DFT results

Compound; Symmetry; Case; Theory; Remark; Result; observed
Mo2W4VTa; P-4m2; neutral Ta on the vanadium site, 32-atom supercell, elemental reference states; DFT-r2SCAN; -; defect formation energy -0.06 eV; -
NbRu2Si; Fm-3m; -; DFT-r2SCAN; -; "density 9.44 g/cm³; cohesive energy 6.42 eV/atom; states at Fermi level 0.668 per eV per atom"; -
SnIr2Ge; Pmmn; -; DFT-r2SCAN; -; "permittivity at 633 nm (ε1) -3.3; permittivity at 633 nm (ε2) 18"; -
Ba2CaMoO6; Fm-3m; -; DFT-r2SCAN; -; energy of formation -2.95 eV/atom; -
Ga2Te5; I4/m; -; an optimally tuned hybrid with spin-orbit coupling; -; calculated band gap 1.40 eV; Ga2Te5 (I4/m): smallest direct gap 1.36 eV (film, optical absorption corrected for scattering)
GaPdRh; I4mm; neutral Rh on the Ga site, 27-atom host supercell; DFT-r2SCAN; doubtful: the result may have an error that comes from the set-up or the analysis; mean outward shift of the defect site's first shell of neighbours 0.003 Å; -
AlScZr2; P4mm; -; MS0; -; volume 21.6 Å³/atom; -
Pt3Ca2O8; C2/m; 600 K; DFT-r2SCAN; -; "lattice thermal conductivity 8.2 W/(m K); isotopically pure lattice thermal conductivity 8.3 W/(m K); lattice thermal conductivity in 100 nm grains 5.5 W/(m K); lattice thermal diffusivity 2.8 mm²/s; isochoric heat capacity 2.92 MJ/(m³ K); heat capacity weighted anharmonic linewidth percent of frequency 1.6"; -
Ga3AlPAs3; Amm2; +1.5% biaxial strain in the (001) plane, other dimensions held; PET-OMAD-S+D3(BJ) (machine-learned potential); -; lowest optical phonon at the zone centre (negative if imaginary) 54.02 cm⁻¹; -
RbF·H2O; Pnma; -; DFT-r2SCAN; -; bulk modulus 22 GPa; -
InSc2IO8; Cmmm; -; DFT-r2SCAN; -; "energy above hull 0.0 meV/atom; cohesive energy 4.98 eV/atom; density 5.25 g/cm³; formation energy with spin-orbit coupling -2.105 eV/atom"; -
Cu6BeSnS8; F-43m; -; DFT-r2SCAN; -; volume 17.8 Å³/atom; -
two-layer pseudowollastonite (CaSiO3); C2/c; Au substituting for Si (site 2 of 2), 1 out of 6; DFT-PBEsol; -; "net spin moment of the cell 1 μB; largest spin moment on one atom 0.307 μB"; -
Rh10Ag2Ir3Fe; Pmm2; short dopant–dopant distance; DFT-HSE06; doubtful: it includes the strain energy of another functional's geometry; interaction energy of the pair (negative for attraction) -0.145 eV; -
YbC2; I4/mmm; -; DFT-r2SCAN; -; "field gradient Vzz (C) -6.51 ×10²¹ V/m²; field gradient's asymmetry (C) 0.00"; -
NiNbB; Pnma; -; DFT-r2SCAN; -; volume 10.9 Å³/atom; NiNbB (Cmcm): volume 11.41 Å³/atom (diffraction)
CoTeSe2; C2/m; -; DFT-r2SCAN; -; states at the Fermi level 0.39 per eV per atom; -
Zn2IrSr; R3m; -; HSE12s; -; "elastic constant C13 22.39 GPa; elastic constant C33 87.90 GPa; elastic constant C44 13.01 GPa; Poisson's ratio (Hill average) 0.334; longitudinal speed of sound in a polycrystal 3.536 km/s; transverse speed of sound in a polycrystal 1.764 km/s"; -
ScYSb2; Pmmn; -; r²SCAN+rVV10; -; energy of formation -1.25 eV/atom; -
MoV2S5Te; P3m1; -; PBEsol+SOC; -; "density of states within about 0.2 eV of the Fermi level 0.422 states/eV per atom; largest spin moment on one atom 0.781 μB; largest orbital moment on one atom, in size 0.010 μB"; -
Ag2MgGeSe4; I-42m; -; PET-OMAD-S (machine-learned potential); -; lowest optical phonon at the zone centre (negative if imaginary) 31.82 cm⁻¹; -
Ag4SrP2; R-3m; -; DFT-r2SCAN; -; "density 6.939 g/cm³; mean distance to the nearest neighbour 2.693 Å; lattice constant a 4.474 Å; lattice constant c 24.07 Å; mean distance from the P site to its 4 nearest neighbours 2.609 Å"; -
FeCo3O8; Cc; -; DFT-HSE06; -; calculated least direct gap 1.04 eV; -
Y2Au3Al4Si; P-4m2; -; DFT-r2SCAN; -; "nearest neighbours (Au–Al) 2.43 Å; nearest neighbours (Al–Si) 2.56 Å; nearest neighbours (Y–Al) 3.22 Å"; -